* Ga4 Ti2 Tm1 in I4/mmm, No. 139: DFT (r2SCAN) thulium 5d density of states at the Fermi energy per eV per thulium atom 0.43, titanium 3d density of states at the Fermi energy per eV per titanium atom 1.06, gallium 4s density of states at the Fermi energy per eV per gallium atom 0.017, gallium 4p density of states at the Fermi energy per eV per gallium atom 0.19
* Y8CoCu2 in C2/m: DFT (r2SCAN) elastic stiffness constant C$_{46}$ 3.9 GPa
* chalcopyrite copper gallium sulfide in I-42d, B-on-Cu substitution, 1 out of 8: DFT (PBEsol) ΔE$_{sub}$ 3.2 eV
* bilayer with In2Se3-oct on top of WSSe: r2SCAN+rVV10 with HSE06 band edges (remark: unreliable, as it has next to no gap; this method failed a lab check: barrier for holes) VBM of the bottom layer relative to the top layer 1.36 eV
* wurtz-stannite AgCd$_2$GaS$_4$: DFT (r2SCAN) (remark: without LO-TO splitting) top zone-centre optical mode 348 cm-1
* Co2 Ir2 Rh1 in Cmmm, No. 65: DFT (r2SCAN) average Bader volume of Co 9.7 Å3, average Bader volume of Rh 13.4 Å3, average Bader volume of Ir 15.9 Å3
* BAs (110) (F-43m)/BeS (110) (F-43m) heterojunction: r2SCAN+rVV10 with HSE06 band edges VBM of the film relative to the substrate 2.56 eV, CBM of the film relative to the substrate 0.239 eV
* LaCuO$_2$ (01-12) (R-3m)/La$_2$O$_2$S (01-11) (P-3m1): r2SCAN+rVV10 work of separation 0.99 J/m², minimum atom–atom distance between film and substrate 2.43 angstrom, interface dipole -0.37 eV
* Al1 Hf1 O6 Sr2 in Fm-3m, No. 225: DFT (LDA) average DOS within approximately ±0.2 eV of the Fermi level 0.451 states/eV per atom
* Li2SiSe3 in Cmc21: r2SCAN+D4 mean atomic volume 23 A^3/atom
* ordered Mg$_{0.25}$Zn$_{0.75}$Te in I-42m, No. 121: hybrid DFT (HSE06) calculated direct gap E$_g$^dir 2.40 eV, calculated E$_{gap}$ with SO coupling 2.09 eV [experimental value: Mg0.25Zn0.75Te (alloy, F-43m): band gap 2.4 eV (UV-vis-NIR transmittance)]
* Gd1 O12 Sc3 Y2 in Cm, No. 8: DFT (r2SCAN) (remark: the magnetic order is undecided) magnetic moment per atom 0.4 Bohr magnetons per atom
* vanadium antimonate (VSbO$_4$) in I4$_1$md, No. 109: DFT (r2SCAN) hull distance 0.0 meV per atom, cohesive energy 5.17 eV atom⁻¹, crystal density 5.96 g/cm^3, formation enthalpy with spin-orbit coupling -2.071 eV atom⁻¹ [experimental value: VSbO4 (P42/mnm): density 5980 kg/m³]
* ordered Mg$_{0.25}$Cd$_{0.5}$Zn$_{0.25}$O in Pmm2, No. 25: HLE16 (remark: doubtful) directional harmonic mean hole mass ⟨1/m$_h$*⟩⁻¹ 1.068 m_e
* C14H10BrN3 in Cc: r2SCAN+rVV10 hull distance 311 meV per atom, cohesive energy 5.18 eV atom⁻¹, crystal density 1.66 g/cm^3
* Co2 Ir1 Pd1 in P4/mmm, No. 123: DFT (r2SCAN) density of states at the Fermi energy including spin-orbit interaction 0.76 per eV per atom
* C₁₇H₁₅CdNO₆ in C2/c, neutral vacancy on the C sublattice, 8f site at (0.12, 0.21, 0.29), C-rich conditions: r2SCAN+rVV10 total moment difference (final − initial) 0.0 μ_B
* Au2 Cu1 Zr1 in Pmmn, No. 59: DFT (r2SCAN) real part ε$_1$ of the complex permittivity for 633 nm light 0.57, imaginary dielectric function ε$_2$(633 nm) 19
* Sr2GaGeN in P21/m, Li on Sr's site, site 2e at 0.2 0.25 0.97, in the growth that favours it most: r2SCAN with HSE06 band edges midgap formation energy 1.18 eV
* B2 Ba2 O6 Sr1 in C2/m, No. 12: HSE06+BSE binding energy of the lowest Q = 0 exciton 0.791 eV, n$_{BSE}$(589 nm) 1.842
* inverse spinel diiron nickel tetraoxide in Imma, No. 74, calculated at 300 K: r2SCAN+U single-grain lattice thermal conductivity κ$_l$ (a axis, 100 nm grain) 13 W/mK, b-axis κ$_{ph}$ within one 100 nm crystallite 11 W/mK, κ$_L$ ∥ c (within one 100 nm grain) 11 W/mK
* Co1 Ni1 Te2 in Ibam, No. 72: r2SCAN+rVV10 monolayer thickness between outermost atomic centers 3.43 angstrom, basal spacing of the crystal 6.17 angstrom, d$_{min}$ (interlayer, atom to atom) 3.82 angstrom
* ZrSi2 in Cmcm, dilute Pt solute: DFT (r2SCAN) (remark: it replaces Si) E$_{sol}$ at the solubility limit 0.87 eV, volume change ΔV 1.7 Å³ per solute atom
* ordered RbAuSe$_{0.5}$Te$_{0.5}$(010) slab in Amm2, No. 38, slab thickness = 14.0 Å: HSEsol (remark: doubtful: the cells may differ in a second way, such as a distortion that only some of them made, so their differences needn't come from the stated change) E$_{vac}$ − E$_{VBM}$ 5.0 eV